The electron affinity is 349 kJ/mol for chlorine and 9.4 kJ/mol for neodymium.